Simulation summary

Mn(BF4)2 (space group Pnma, no. 62); HSE06 hybrid DFT; calculated bandgap 7.8 eV
TaSe2 (space group R-3m, no. 166); v2-sregTM; calculated bandgap 0.0 eV; vs measured: TaSe2 (phase not stated): band gap 0 eV (a metal, no gap)
Ti4CO5 (space group C2, no. 5); r2SCAN meta-GGA; calculated bandgap 0.0 eV
Cs2SrMgBi2 (space group P-4m2, no. 115); HSE06 hybrid DFT; calculated bandgap 1.1 eV
Cs2LiRhF6 (space group P-3m1), +1% uniaxial strain along [11-20]; DD-r2SCANH; calculated bandgap 7.8 eV
Fe13Ir3 (space group P4/mmm, no. 123); r2SCAN meta-GGA; calculated bandgap 0.0 eV
N2H8AtCl (space group F-43m, no. 216), at 3 GPa; PBEsol+SOC; calculated bandgap 3.4 eV
RuNi (space group P4/nmm, no. 129); revTPSS; calculated bandgap 0.0 eV
Na3PdIn3O8 (space group R-3m, no. 166); HSE06 hybrid DFT; calculated bandgap 3.3 eV
Pd2OCl2 (space group I41/amd, no. 141); HSE06 hybrid DFT; calculated bandgap 2.5 eV
Cd2Sb2O7 (space group P3121, no. 152); HSE06 hybrid DFT; calculated bandgap 2.6 eV
K2TaNbO6 (space group P4mm); HSE06 hybrid DFT; calculated bandgap 3.2 eV; vs measured: KTa0.5Nb0.5O3 (alloy): band gap 3.6 eV
Hg3ZnTe4 (space group Amm2, no. 38); HSE06 hybrid DFT; calculated bandgap 0.4 eV
LiIrCl6 (space group C2, no. 5); HSE06 hybrid DFT; calculated bandgap 0.8 eV
Ta2O3 (space group C2/c, no. 15); HSE06 hybrid DFT; calculated bandgap 0.0 eV
Ba3PBr2 (space group Fddd, no. 70); HSE06 hybrid DFT; calculated bandgap 0.0 eV
CrMo3Ru2 (space group R-3m), +2.4% biaxial strain in the (11-20) plane; HISS; calculated bandgap 0.0 eV
rock-salt LaSb (space group Fm-3m); HSE06 with spin-orbit coupling; calculated bandgap 0.0 eV; vs measured: band gap 0 eV (NaCl type, a metal, no gap)
Zn3CdSe4 (space group Cm, no. 8); SCAN0; calculated bandgap 2.9 eV; vs measured: Zn3CdSe4 (alloy, F-43m): band gap 2.46 eV (film, 15 K, photoluminescence)
In4GaAs3Sb2 (space group Cm, no. 8), (010) surface, film 8.7 angstroms in thickness; DFT (PBEsol); calculated bandgap 0.9 eV
HgAsP (space group Pmma, no. 51), m/n superlattice, m = 1, n = 1; r2SCAN meta-GGA; calculated bandgap 0.0 eV
BiMnSe2Br (space group C2/m); r2SCAN+rVV10; calculated bandgap 1.4 eV
DySI (space group Pmmn); HSE06 hybrid DFT (remark: 4f levels left out); calculated bandgap 3.5 eV
Ba3SrN4Cl2 (space group P1, no. 1); HSE06 hybrid DFT (remark: doubtful: a missing or small moment may come from starting with too little spin, or none); calculated bandgap 0.0 eV